DFT results

LaNi₂Si₂(0 0 1) surface (I4/mmm), spin-unpolarized by r²SCAN+rVV10 -> work function 1.88 eV
Cs₂NaAs₇ (R3m) by r²SCAN+rVV10 -> volume 32.8 Å³ per atom; vs measured: Cs2NaAs7 (P21/c): volume = 32.60 Å³/atom (200 K, diffraction)
CuBr (copper monobromide) (P6₃mc) by TPSS -> mh* (harmonic average over directions) 0.602 m₀; vs measured: CuBr (F-43m): hole mass = 1.4 m_e
CsNb₂O₄ (Pmm2) by r²SCAN -> magnetization M 0.04 μ_B/atom
NbSiCl8 (C2/m) by r²SCAN+rVV10 -> volume 26.1 Å³ per atom
K₅HfTe₃Cl₃ (P2₁/m) by r²SCAN+rVV10 -> volume 32.9 Å³ per atom
Al(CO3)(OH)·H2O (Pc) by HSE -> calculated VBM–CBM gap 7.08 eV
RbNaMg₂F₆ (Amm2) by r²SCAN -> D_calc 3.57 g/cm³, cohesion energy 4.55 eV per atom
Mg3Sb2 (P-3m1) by DFT-LDA -> K0 48 GPa; vs measured: bulk modulus = 38 GPa (trigonal CaAl2Si2-type, 300 K, equation of state fit to powder XRD)
LaAlTa₂S₈ (Cm) by HSE06+D3(BJ) -> calculated VBM–CBM gap 1.68 eV
M-type LuTaO4 (C2/c) by HSE -> calculated direct gap Eg^dir 5.90 eV
AlCrF5 (C2/c) by r²SCAN+rVV10 -> volume 11.7 Å³ per atom
PbBrI (R3m), atomically thin sheet, layer count 3 by rev-vdW-DF2 -> cleavage energy Ecl 0.19 J/m²
tetragonal zirconium oxide sulfide (P4/nmm) by r²SCAN, of the electrons alone, at long wavelengths -> refractive index (RI) 3.038, birefringence 0.084
IrZn (Pm3̄m) by r²SCAN -> magnetization M 0.00 μ_B/atom
K₂Co₂O₅ (C2/m) by r²SCAN+rVV10 -> largest site-resolved magnetic moment 2.63 μB, volume magnetization μ0M 0.00 T, E(lowest non-FM order) − E(FM) -526 meV per magnetic atom